First-principles data

Al1 Co1 Gd3 S7 in P6_3, no. 173 | DFT (r2SCAN) | calculated band gap 0.65 eV
hexagonal lanthanum oxysulphide | r2SCAN0 | calculated band gap 4.99 eV
Ba2 Ga2 Nb1 O10 Ta1 in P-1, no. 2, (001)-plane biaxial strain: +2.4% | DFT (PBEsol) | calculated band gap 3.06 eV
indium(II) sulfide in P6_3/mmc, no. 194 | hybrid DFT (HSE06) | calculated band gap 1.63 eV; vs measured: InS (orthorhombic, Pnnm): band gap 2.11 eV (single crystal, 10 K, optical absorption)
Fe3 Mg1 P4 Ru3 in P-6m2, no. 187 | DFT (r2SCAN) | calculated band gap 0.00 eV
Au2 Bi2 O4 Se2 Zr1 in I4/mmm, no. 139 | WC | calculated band gap 0.28 eV
P2 Pd1 S6 in Pmna, no. 53 | hybrid DFT (HSE06) | calculated band gap 2.16 eV
scheelite-type zirconium(IV) silicate, (110)-plane biaxial strain: +0.75% | hybrid DFT (HSE06) | calculated band gap 5.99 eV; vs measured: unstrained ZrSiO4 (body-centred tetragonal, I41/amd): band gap 6.5 eV (approximate experimental value)
stannic sulfide in P2_1/c, no. 14 | HSE06+D3 | calculated band gap 2.87 eV; vs measured: SnS2 (2H): band gap 2.18 eV
Rh2Cu3 in I4/mmm, at 4 GPa | HISS (remark: doubtful: it relaxed to a cell whose proportions differ from the given one's by over 8%) | calculated band gap 0.00 eV
USeS in Pnma | hybrid DFT (HSE06) | calculated band gap 0.54 eV
Ni4 O5 Zn1, (001)-cut slab, approximately 7 Å thick, {110} in cubic notation, with iron replacing the outermost nickel | hybrid DFT (HSE06) (remark: doubtful) | calculated band gap 1.63 eV
Cu1 N4 O10 in P2_1/m, no. 11 | r2SCAN+rVV10 | calculated band gap 1.66 eV
LiCl5 in Cm | r2SCAN+rVV10 | calculated band gap 2.26 eV
Cs3FeO3 in P21/c | hybrid DFT (HSE06) | calculated band gap 3.50 eV
N6 Na3 Nb2 Pa1 in C2/m, no. 12 | hybrid DFT (HSE06) | calculated band gap 2.25 eV